Computed values

Mg₂AgZn₁₆ (R3m); r²SCAN; formation energy: 0.0 eV/atom
Fm-3m Ir(100) on Pbam PbZrO3(001); r2SCAN+rVV10; smallest cross-interface atomic separation: 2.06 angstrom; interfacial dipole shift: 1.70 eV
bismuth trichloride (P3̄1m); r2SCAN+rVV10; mean atomic volume: 31 Å³ per atom; vs experiment: BiCl3 (Pna21): volume 27.58 Å³/atom (diffraction)
Ba2SrMgS4 (P2/m); MACE-MPA-0 (machine-learned potential); Voigt–Reuss–Hill shear modulus: 23.24 GPa; Young's modulus (Voigt–Reuss–Hill average): 59.89 GPa; VRH Poisson's ratio: 0.288; longitudinal acoustic velocity (polycrystalline average): 4.534 km s⁻¹; isotropic aggregate V_S: 2.472 km s⁻¹; θ_D from the mean sound velocity: 270.0 K
indium oxyhydroxide (Pmn2₁); r²SCAN; effective electron mass in the c direction: 0.26 m_e; electron m* (∥ a): 0.26 m_e; b-axis electron effective mass: 0.28 m_e
Ca₂Y₄SO₇ (R3m); G0W0+BSE; binding energy of the first direct exciton: 0.652 eV; index of refraction n at a wavelength of 589 nm accounting for electron-hole attraction: 1.968
FrAg₂Br₃ (Cmcm); r2SCAN+rVV10; electron band mass: 0.32 m_e
Mg₆CuGa₂ (P6̄2m); SevenNet-l3i5 (machine-learned potential); bulk modulus K: 47 GPa
Ca₂Ru₂Ge₂C (C2/m); r²SCAN; imaginary dielectric function ε_2 (interband only) at 0.5 eV: 23; imaginary dielectric function ε_2 (interband only) at 0.75 eV: 20; imaginary dielectric function ε_2 (interband only) at 1 eV: 17; imaginary dielectric function ε_2 (interband only) at 1.25 eV: 18; imaginary dielectric function ε_2 (interband only) at 1.5 eV: 15; imaginary dielectric function ε_2 (interband only) at 2 eV: 13
CsLiSeCl₆ (P312); r2SCAN+rVV10 shifted to the HSE06 gap; n_o(589 nm): 2.08; index of refraction along c at a wavelength of 589 nm: 2.06
ZrPtZn₁₁ (C2/m); r²SCAN; unscreened Drude plasma energy: 4.91 eV; smallest principal Drude plasma energy ħω_p: 4.27 eV; position of the lowest plasmon resonance: 13.38 eV; −Re(ε)/Im(ε) at a wavelength of 633 nm: 0.22; solar absorptance of an opaque sample: 36 %; luminous transmittance T_lum for a 10 nm thin film: 24 %
EuCuScS₃ (Cmcm); r²SCAN; computed direct band gap: 0.16 eV; vs experiment: band gap 1.63 eV (powder, diffuse reflectance)
Zn3Ga (Pm-3m); r²SCAN; imaginary dielectric function ε_2 (interband only) at 0.5 eV: 81; imaginary dielectric function ε_2 (interband only) at 0.75 eV: 46; imaginary dielectric function ε_2 (interband only) at 1 eV: 31; imaginary dielectric function ε_2 (interband only) at 1.25 eV: 14; imaginary dielectric function ε_2 (interband only) at 1.5 eV: 8.8; imaginary dielectric function ε_2 (interband only) at 2 eV: 15
Yb(SeO₃)Cl (Pnma), temp. 300 K; r²SCAN; κ-weighted median phonon group velocity for transport along the least conductive direction: 1.6 km s⁻¹; median lifetime of the phonons responsible for heat conduction along the hardest heat-flow direction: 6.4 ps
Sc4GeTe2Se (P2/m); r²SCAN; elastic stiffness C46: 16.5 GPa
Im-3m Ta(110) on Pna21 LiB3O5(100); r2SCAN+rVV10 (remark: this method failed a lab check: work of separation); work of separation: 1.20 J/m^2
TiIrGe (P6̄m2); PBEsol; direction-averaged ρλ: 9.652 10⁻¹⁶ Ω m²; product of resistivity and electron mean free path in the ab plane: 14.03 10⁻¹⁶ Ω m²; c-axis resistivity scaling figure of merit (ρ_0λ): 5.943 10⁻¹⁶ Ω m²; VRH Poisson's ratio: 0.324; longitudinal acoustic velocity (polycrystalline average): 5.258 km s⁻¹; isotropic aggregate V_S: 2.681 km s⁻¹
SrCu₃Cr₄O₁₂ (Im3̄); r2SCAN+U; elastic stiffness C11: 407 GPa; elastic stiffness C12: 129 GPa; elastic stiffness C44: 113 GPa
Au₃In (Pmm2); r²SCAN; electrical resistivity at 300 K: 13 μΩ-cm
CaSnB (P-6m2); r²SCAN; ρλ along the worst axis: 23.3 ×10⁻¹⁶ Ω m²
orthorhombic CaZrO₃(100) on cubic GaAs(110); r2SCAN+rVV10 with HSE06 band edges; valence band offset (CaZrO₃ relative to GaAs): -3.52 eV; conduction band offset (CaZrO₃ relative to GaAs): 0.810 eV
beryllium polonide (F4̄3m), interstitial H atom (Hᵢ); the study of a defect (r2SCAN, against HSE06's band edges); E_f(defect) at E_F = (E_V + E_C)/2 for the most favorable chemical potentials: 1.37 eV
Y₈O₅N (C222); PBEsol (remark: doubtful: it relaxed to a cell whose proportions differ from the given one's by over 8%); formation energy: -2.4 eV/atom
CaPt₂Ga₂, (100) slab, ca. 8 Å thick, in the ordered crystal's own setting, outermost Ca sites occupied by Sr; r²SCAN (remark: doubtful); density of states N(E) averaged over approximately E_F ± 0.2 eV: 0.435 states/eV per atom